Simulation summary

Within PET-MAD-S 1.6 (machine-learned potential), BaCu2S2 in I4/mmm (+1.5% biaxial strain in the (001) plane) is found to have a ΔE vs. the undeformed cell of 3.275 meV per atom and an avg. in-plane stress (+ = tension) of 1.765 GPa.
iridium was studied in GGA-PBEsol, where its density of electronic states g(E) within roughly 0.2 eV on either side of the Fermi level equals 0.895 states/eV per atom, its average Fermi velocity equals 8.023 10⁵ m/s, its direction-averaged ωp equals 10.72 eV and its direction-averaged resistivity scaling figure of merit (ρ0λ) equals 3.700 10⁻¹⁶ Ω m². Experiment gives Ir (Fm-3m) a product of resistivity and mean free path of 3.8 10⁻¹⁶ Ω m² (film, 295 K, by Fuchs' model, Fuchs-Sondheimer fit of resistivity against thickness).
Within HSE06+D3, HgCdSe2 in P-4m2 is found to have a net spin moment of 0.00 μ_B/atom.
LaGe3 in R-3m was studied in r²SCAN, where its net spin moment equals 0.00 μ_B/atom.